Within DFT (r2SCAN), the (130) facet of monoclinic Ir₃GdO₆ (space group C2/m) is found to have a surface energy of 1.44 J/m2. Within DFT (r2SCAN), neutral Mg_Au (site 3 of 3) in tetragonal Au₄MgBa₂Ge₃ (space group P-4m2) (simulation box of 30 atoms) is found to have a mean radial shift ⟨Δr⟩ of the defect's first neighbours (negative if inward) of 0.158 Å and a maximum host-atom displacement of 0.306 Å. Within PET-MAD-S 1.6 (machine-learned potential), tetragonal AgCs₅Cl₄ (space group I4/mmm) (uniaxial strain ε = +0.8% along [001]) is found to have an atomic volume of 44.5 A^3/atom. orthorhombic InPbNa₂F₈ (space group Pmmm) was studied in DFT (r2SCAN), where its DOS at the Fermi level (SOC included) equals 0.10 per eV per atom. cubic Li₁₀B₁₄O₂₅Cl₂ (space group F23) was studied in DFT (r2SCAN), where its modulus of rigidity equals 80.9 GPa, its Young's modulus E equals 194 GPa, its Poisson's coefficient ν equals 0.20, its mass per unit volume equals 2.60 g/cm³, its hydrostatic bulk modulus equals 107 GPa and its elastic anisotropy (universal index) equals 0.07. cubic ZrHfBa₂O₆ (space group Fm-3m) was studied in DFT (r2SCAN), where its F_vib(50 K) equals 52 meV/atom, its F_vib(100 K) equals 49 meV/atom, its F_vib(200 K) equals 36 meV/atom, its F_vib(298 K) equals 13 meV/atom, its F_vib(600 K) equals -94 meV/atom and its F_vib(1000 K) equals -293 meV/atom. Within DFT (r2SCAN), 189Os Mössbauer spectroscopy of tetragonal OsLaSi₃ (space group I4mm) is found to have an Os IS (vs. 189Ir source) of -0.45 mm/s. Within LAK, hexagonal CaBaAsH (space group P6₃mc) is found to have a computed band gap E_g of 2.03 eV. Within hybrid DFT (HSE06), the (110) surface of Hf6N5 (space group C2/m) (4.6 Å film) is found to have an electron work function of 3.57 eV. cubic Ni₂₀Mg₃P₆ (space group Fm-3m) was studied in DFT (r2SCAN), where its average linear CTE at 100 K equals 6.1 ×10⁻⁶ K⁻¹, its average linear CTE at 200 K equals 9.9 ×10⁻⁶ K⁻¹, its average linear CTE at 300 K equals 11.3 ×10⁻⁶ K⁻¹, its average linear CTE at 400 K equals 11.9 ×10⁻⁶ K⁻¹, its average linear CTE at 500 K equals 12.2 ×10⁻⁶ K⁻¹ and its average linear CTE at 700 K equals 12.6 ×10⁻⁶ K⁻¹. Within r²SCAN+rVV10, the Al₃Sc(111)/rutile-structured IrO₂(100) interface (remark: the interface didn't stay intact) is found to have a separation between the metal and substrate slabs of -0.68 Å. Within DFT (r2SCAN), ZnInAsTe (space group R3m) is found to have a highest principal lattice thermal conductivity (LTC) at 300 K from an r2SCAN phonon BTE calculation of 12.63 W m⁻¹ K⁻¹. Within DFT (r2SCAN), rhombohedral Zn₈Cu₆Si (space group R-3) is found to have a hyperbolic spectral bandwidth Δ(ħω) of 0.00 eV and an average imaginary part of the interband relative permittivity (800–2500 nm) of 41. Within DFT (r2SCAN), TiV3Ga2 (space group C2/m) is found to have a (ρλ)_max (worst transport axis) of 47.7 ×10⁻¹⁶ Ω m². triclinic Cs₂C₁₄As₃ (space group P-1) was studied in r²SCAN+rVV10, where its mass per unit volume equals 2.92 g/cm³, its E_hull (compound itself excluded from the hull) equals 49 meV/atom, its cohesive energy per atom equals 6.35 eV per atom and its electronic density of states at the Fermi level N(E_F) equals 0.13 per eV per atom. Within r²SCAN+rVV10, trigonal RuTlLiCl₆ (space group P312) is found to have an unsigned on-site spin magnetic moment (Ru, w/ SOC) of 1.26 μB. Within r²SCAN+rVV10, hexagonal InS (space group P-6m2) is found to have a bulk modulus B of 31 GPa. Within DFT-PBEsol, tetragonal Mn₂GeS₄ (space group I-42m) is found to have a lowest zone-center optical phonon frequency (negative if imaginary) of 71.76 1/cm. Within HSE06 + SOC, holes in wittichenite-type Cu₃SbS₃ is found to have a thermopower S with 1e+18 carriers/cm³ at 900 K of 747 uV/K, a thermopower S with 1e+19 carriers/cm³ at 900 K of 549 uV/K, a thermopower S with 1e+20 carriers/cm³ at 900 K of 352 uV/K and a thermopower S with 1e+21 carriers/cm³ at 900 K of 164 uV/K. In(101) on an As₂Te₃(100) substrate was studied in r²SCAN+rVV10 (remark: this method failed a lab check: work of separation), where its work of separation (WoS) equals 0.45 J/m2. monoclinic ZnIr₆Co (space group C2/m) was studied in DFT (r2SCAN), where its bulk modulus B equals 311 GPa. Within DFT (r2SCAN), triclinic Ga₂In₂Mg₃ (space group P-1) is found to have a bulk modulus B of 46 GPa. Within r²SCAN+U, MnPo2O6 (space group P21/c) is found to have a m_e*[010] of 0.99 m_e, an effective electron mass at 2° to the a direction of 1.2 m_e and a conduction-band effective mass at 2° from the normal to the (001) plane of 1.4 m_e. Ta3Nb4Ru (space group P4/mmm) was studied in DFT (r2SCAN), where its bulk modulus B equals 205 GPa. Within G0W0 from r²SCAN, hexagonal TaBaS₃ (space group P6₃/mmc) is found to have a G0W0/r2SCAN relative band narrowing at E_F of -4 %, a G0W0 occupied bandwidth (r2SCAN starting point) of 7.57 eV and a Fermi-level renormalisation factor Z from single-shot GW on r²SCAN of 0.639. orthorhombic WVO₄ (space group Pna2₁) was studied in r²SCAN+U shifted to the HSE06 gap, where its refractive index n_a at 589 nm equals 1.73, its refractive index n along [010] at λ = 589 nm equals 2.54 and its n (E ∥ c, λ = 589 nm) equals 2.37. trigonal CoAs₂O₆ (space group P-31m) (absolute temperature 300 K) was studied in r²SCAN+U, where its median mean free path of heat carriers equals 49 nm, its median v_g (heat carriers) equals 3.9 km/s and its median lifetime of heat-carrying phonons equals 12 ps. Within r²SCAN+rVV10, orthorhombic PtPS (space group Pbcn) (remark: elastically unstable) is found to have an elastic modulus c11 of 51.2 GPa, an elastic modulus c12 of 30.9 GPa, an elastic modulus c13 of 24.2 GPa, an elastic modulus c22 of 284 GPa, an elastic modulus c23 of 51.4 GPa and an elastic modulus c33 of 337 GPa. P on In's site in InAlP2 (space group I-42d) was studied in r²SCAN with HSE06 band edges, where its unpaired-electron count n_unp at a net charge of +2 equals 0.00, its unpaired-electron count n_unp at a net charge of +1 equals 1, its unpaired-electron count n_unp at a net charge of 0 equals 0.00 and its unpaired-electron count n_unp at a net charge of -1 equals 1. Within hybrid DFT (HSE06), a randomly substituted solid solution of InGaN (In fraction 0.883) (space group P6₃mc) is found to have a computed band gap in the presence of spin-orbit coupling of 0.87 eV and a computed bowing parameter b of the energy gap of 0.98 eV. hexagonal Rh₆ZrGe₃P (space group P-6m2) was studied in DFT (r2SCAN), where its density of states at the Fermi energy equals 0.45 per eV per atom. Within DFT (r2SCAN), C14 Fe₂Sc is found to have an atomic volume of 14.6 A^3/atom. Experiment gives Fe2Sc (Fd-3m) a volume of 14.53 Å³/atom (diffraction).